We ran HSE06 hybrid DFT on ClPS [Cmce] and found that its calculated band gap is 3.17 eV.

When Cu2NiPt [I4/mmm] is calculated with MACE-MPA-0 (machine-learned potential), the lowest optical phonon at the zone centre (negative if imaginary) is 130.5 cm⁻¹.

When cobalt trifluoride [R-3c] is calculated with r2SCAN+rVV10, the volume is 11.4 Å³/atom. Experimentally, it has a volume of 12.09 Å³/atom (diffraction).

When BaCaPd [Pnma] is calculated with r2SCAN meta-GGA, the volume is 37.1 Å³/atom.

We ran r2SCAN meta-GGA on Lu2Ni4P3Si [P4mm] and found that its share of sunlight that a flat surface absorbs is 48 %, its plasmonic quality −ε1/ε2 at 532 nm is 0.00, its reflectance at 532 nm is 40 %, its transmittance of daylight through a film 10 nm thick is 35 % and its contrast of the reflectance between polarisations at 532 nm is 3 points.

We ran r2SCAN+U on NiCoO2 [P4/mmm] and found that its energy of formation is -1.22 eV/atom.

We ran optB88-vdW on AgCuTi [P3m1] and found that its energy of formation is 0.09 eV/atom.

We ran r2SCAN+rVV10 on As2Mg4S [Fd-3m] and found that its mean electron mass is 0.23 m_e.

When BeSb2 [C222_1] is calculated with r2SCAN meta-GGA, the net moment is 0.00 μB/atom.

When sodium metavanadate [Pnma] is calculated with DFT (PBE), the energy of formation is -2.31 eV/atom. When NaVO3 (monoclinic, C2/c) is measured, the formation enthalpy is -1147 kJ/mol (298 K).

We ran PBE+D3(BJ) on B32 GaLi (remark: doubtful) and found that its density of states within about 0.2 eV of the Fermi level is 0.118 states/eV per atom.

When ordered Mg0.5Zn0.5O [R3m] is calculated with DFT (PBEsol), the calculated smallest direct gap is 1.599 eV. As measured, Mg0.5Zn0.5O (alloy, P63mc) has a band gap of 4.5 eV (film).

We ran r2SCAN+U on Co2F7 [C2221] and found that its volume is 11.8 Å³/atom.

When Br2OV2 [I4/mmm] is calculated with r2SCAN+U+rVV10, the largest atomic moment is 2.06 μB, the magnetisation is 0.00 T and the lead of parallel spins over the best other order is -263 meV per magnetic atom.

When YCoC [P42/mmc] is calculated with DFT (PBEsol), the volume is 14.6 Å³/atom.

We ran r2SCAN meta-GGA on SrRuSbO6 [P312] and found that its density is 5.27 g/cm³ and its cohesive energy is 4.93 eV/atom.

When BaZn [R-3m] is calculated with PET-OMAD-S (machine-learned potential), the bulk modulus is 23 GPa.

When 8-nm-thick Al1Ga18In17N36 containing Ba–O pairs is calculated with VASP (PBE+U), the level above the valence edge is 0.5976 eV and the barrier to electron capture is 0.347 eV.

We ran r2SCAN with spin-orbit coupling on Bi3Br2I2Sb [Cm] and found that its band gap with spin-orbit coupling in r2SCAN is 0.24 eV.

We ran r2SCAN meta-GGA on BLiO4Zn2 [Pmn2_1] and found that its Fröhlich coupling α of the electrons is 1.48, its binding of the electrons' large polaron is 123.8 meV, its Fröhlich coupling α of the holes is 3.51, its binding of the holes' large polaron is 302.0 meV, its electronic permittivity behind the polarons is 3.35 and its static permittivity behind the polarons is 8.1.

We ran r2SCAN+rVV10 on LuS6TlZr2 [P6_3/mcm] and found that its net moment is 0.00 μB/atom.

When a sheet of Sb2SeTe2 (+1.2% biaxial strain in its plane) is calculated with DFT (PBEsol), the lowest optical phonon at the zone centre (negative if imaginary) is 49.71 cm⁻¹.

When a two-dimensional crystal of boron arsenide [P6_3/mmc] (layer count 3) is calculated with DFT-LDA, the cleavage energy is 0.17 J/m2.

We ran HSE06 hybrid DFT on a sheet of Hf2SnS6 and found that its calculated widest gap near the Fermi level is 1.990 eV and its calculated gap between filled and empty levels is 1.990 eV.